Task: estimate the MACE-MPA-0 (machine-learned potential) result for TiGeO4 (P2_1) (2/2 superlattice).
Answer: volume per atom 19.0 Å³ per atom

Q: What does r2SCAN meta-GGA give for CuP4N7 (Pmn21)?
A: The volume per atom is 11.6 Å³ per atom.

Q: What does DFT-LDA give for In2Si5 (R-3m)?
A: The volume per atom is 18.6 Å³ per atom.

Task: estimate the r2SCAN meta-GGA result for Ba9Sc2Si6O24 (R-3).
Answer: volume per atom 15.1 Å³ per atom

Task: estimate the r²SCAN+U result for Cu2PdO3 (C2/c).
Answer: volume per atom 11.3 Å³ per atom

Task: estimate the r2SCAN meta-GGA result for In2GeO (I-42d).
Answer: volume per atom 21.8 Å³ per atom

Task: estimate the r2SCAN meta-GGA result for Sc6Ta3C6S2Br (P63/mmc).
Answer: volume per atom 13.8 Å³ per atom

Q: What does r2SCAN meta-GGA give for Cr7Nb5O24 (Cmm2)?
A: The volume per atom is 10.6 Å³ per atom.

Q: What does HSE06 hybrid DFT give for HfCuCd (P4/nmm)?
A: The volume per atom is 18.9 Å³ per atom.

Q: What does r2SCAN meta-GGA give for NiAg2Au8 (C2/m)?
A: The volume per atom is 16.9 Å³ per atom.

Q: What does EAM (force field) give for TiMo (Fd-3m)?
A: The volume per atom is 16.7 Å³ per atom.

Q: What does r2SCAN meta-GGA give for ScAuSi (P-6m2)?
A: The volume per atom is 17.7 Å³ per atom.
Measurements on it find a volume of 17.42 Å³/atom (diffraction).